First-principles data

When hole carriers in Ca₃Ga₂P₄ (calcium gallium phosphide) (C2/c) is calculated with r²SCAN + SOC, the highest power factor over relaxation time (with a coefficient of at least 100 microvolt per K, 900 K) is 13 ×10¹⁰ W/(m K² s). We ran r²SCAN+rVV10 on rhombohedral KYS₂(0001)/rhombohedral KHoS₂(0001), coincidence cell 2 and found that its work of separation is 1.41 J/m², its shortest distance across is 3.16 Å and its interface dipole is -0.00587 eV. We ran r²SCAN+rVV10 on Li2Cu2NpTe4 (C2/m) and found that its states at Fermi level with spin-orbit coupling is 0.34 per eV per atom. When LiGaSe₂O₆ (I4̄2d) (at T = 300 K) is calculated with DFT (r2SCAN), the frequency below which heat is carried in 100 nm grains (50%) is 57 cm-1 and the frequency below which heat is carried in 100 nm grains (90%) is 122 cm-1. When Nb₂V₃Ge (niobium vanadium germanide) (R3̄m) is calculated with DFT (r2SCAN), the states at the Fermi level per eV per atom of its element (Nb 4d) is 0.68, the states at the Fermi level per eV per atom of its element (V 3d) is 1.05, the states at the Fermi level per eV per atom of its element (Ge 4s) is 0.060 and the states at the Fermi level per eV per atom of its element (Ge 4p) is 0.12. When intermetallic Ba₂CuAu₆Ga (R3̄m) is calculated with DFT (r2SCAN), the unscreened plasma energy of free electrons is 4.17 eV, the least unscreened plasma energy over polarisations is 3.29 eV, the lowest plasmon is 9.27 eV, the plasmonic quality −ε1/ε2 at 633 nm is 0.01, the sunlight absorbed by an opaque piece is 42 % and the daylight through a 10 nm film is 29 %. When EuOs4Sb12 (Im-3) is measured, a = 9.319 Å (X-ray diffraction). We ran PBE+D3 on EuOs4Sb12 (Im-3) and found that its lattice constant a is 9.324 Å. We ran r²SCAN+U+rVV10 on RbKFeCl₄ (rubidium potassium iron chloride) (P2₁) and found that its mean Bader charge (Rb) is 0.88 e, its mean Bader charge (K) is 0.86 e, its mean Bader charge (Fe) is 1.29 e and its mean Bader charge (Cl) is -0.76 e. We ran DFT-PBEsol on FrRbAg₂Te₂ (francium rubidium silver telluride) (P3̄m1) (under 3 GPa) and found that its lowest optical phonon at the zone centre (negative if imaginary) is 45.78 cm⁻¹. When Rb₂AgRhH₆ (rubidium silver rhodium hydride) (P3̄m1) ((0001)-plane biaxial strain: -4.5%, cell clamped out of plane) is calculated with DFT (r2SCAN) (remark: without LO-TO splitting), the highest zone-center phonon is 1849 cm⁻¹. When intermetallic NaCdInBi₂ (P2/m) is calculated with r²SCAN+rVV10, the bulk modulus is 33 GPa. When SbSiTe₃ (R3̄) is calculated with an optimally tuned hybrid (PBE-based), the tuned share of exact exchange at short range is 22.3 % and the spread of the Wannier function that it's tuned on is 4.92 Å².